Computed values

| compound | symmetry | functional | calculated band gap [eV] | measured |
|---|---|---|---|---|
| orthorhombic CuPS3 | C2221, no. 20 | HSEsol | 2.43 | CuPS3 (P42/mnm): band gap = 2.2 eV (298 K, UV-vis diffuse reflectance) |
| rhombohedral Y2TaReN6 | R3, no. 146 | HSE06 | 2.20 | - |